First-principles data

Task: estimate the HSE result for Mo2AuC (P63/mmc, #194).
Answer: volume 13.8 Å^3/atom

Q: What does r²SCAN give for Tc7Ni (Pmmn, #59) (spin-unpolarized)?
A: The volume is 13.7 Å^3/atom.

Task: estimate the GGA-PBEsol result for CoPd2 (Pnma, #62).
Answer: volume 13.4 Å^3/atom

Q: What does revPBE+D3 give for Pb2V2O5(SeO3)2 (P-1) (remark: D3 may have made this false)?
A: The volume is 14.6 Å^3/atom.
In the lab, it shows a volume of 14.04 Å³/atom (293 K, diffraction).

Task: estimate the r²SCAN result for Ti5GeSb3 (P63/mcm, #193).
Answer: volume 17.9 Å^3/atom

Task: estimate the r²SCAN result for Sr4RhSb (C2/c, #15).
Answer: volume 36.4 Å^3/atom

Task: estimate the EAM (force field) result for CoNi (Pm-3m, #221).
Answer: volume 12.5 Å^3/atom

Q: What does HSEsol give for Na4Li7Cu3SnTe9 (C2221, #20)?
A: The volume is 24.6 Å^3/atom.

Q: What does HSEsol give for ordered Cs2SbI0.5Br0.5Cl5 (P4mm, #99)?
A: The volume is 33.2 Å^3/atom.

Q: What does r²SCAN give for NdCrS3 (Pnma, #62)?
A: The volume is 19.2 Å^3/atom.

Q: What does r²SCAN give for La15TcO15Se4S8F (Pm)?
A: The volume is 20.4 Å^3/atom.

Q: What does GGA-PBEsol give for BaAg3Si (R3m)?
A: The volume is 23.0 Å^3/atom.

Task: estimate the revTPSS result for Mg2NiIr (Fm-3m, #225).
Answer: volume 14.2 Å^3/atom

Q: What does r²SCAN give for ScInS2 (P63/mmc, #194)?
A: The volume is 22.5 Å^3/atom.

Task: estimate the PET-MAD-S 1.6 (machine-learned potential) result for HgCd2SnS4 (Cmmm, #65).
Answer: volume 21.2 Å^3/atom

Q: What does r²SCAN+U give for RbTl2CeCl6 (P21/c, #14)?
A: The volume is 34.4 Å^3/atom.

Q: What does PET-OMat-S (machine-learned potential) give for ordered In0.8Ga0.2As0.2Sb0.8 (R3m, #160) (at 3 GPa)?
A: The volume is 31.7 Å^3/atom.

Q: What does r²SCAN give for Li4YSbO6 (C2, #5)?
A: The volume is 10.7 Å^3/atom.

Q: What does r²SCAN give for ordered GaP0.2As0.8 (Imm2, #44) (biaxial ε∥ = -1.5%, (001) plane)?
A: The volume is 21.8 Å^3/atom.

Q: What does r²SCAN give for Ir5Bi (P-1, #2)?
A: The volume is 18.3 Å^3/atom.

Task: estimate the r²SCAN result for Ag2Si (P4/nmm, #129).
Answer: volume 17.3 Å^3/atom

Task: estimate the r²SCAN+rVV10 result for LiTlAgCl3 (P21/m, #11).
Answer: volume 23.5 Å^3/atom

Task: estimate the r²SCAN result for AcAg2BS4 (I222, #23).
Answer: volume 20.2 Å^3/atom

Q: What does r²SCAN+rVV10 give for Fr4O5Te (I4, #79)?
A: The volume is 24.5 Å^3/atom.

Task: estimate the DFT-LDA result for Cu2SiTe3 (Imm2, #44).
Answer: volume 25.2 Å^3/atom

Q: What does r²SCAN+U+rVV10 give for RbCrGe2Cl8 (P-3, #147)?
A: The volume is 25.4 Å^3/atom.

Task: estimate the HSE result for AgHgSI (P212121).
Answer: volume 31.2 Å^3/atom
When AgHgSI (Pmma) is measured, the volume is 29.06 Å³/atom (diffraction).

Task: estimate the HSE06+D3 result for PoTe2 (P-3m1, #164).
Answer: volume 32.1 Å^3/atom

Q: What does r²SCAN+U give for Rb2KMnO4 (Imm2)?
A: The volume is 20.2 Å^3/atom.

Q: What does r²SCAN+U give for Li4CrPaO6 (C2, #5)?
A: The volume is 10.2 Å^3/atom.

Q: What does r²SCAN give for Li2Cd3GeTe3Se3 (P1, #1)?
A: The volume is 28.2 Å^3/atom.

Q: What does r²SCAN give for Fe6Cu2Al (R-3, #148)?
A: The volume is 11.8 Å^3/atom.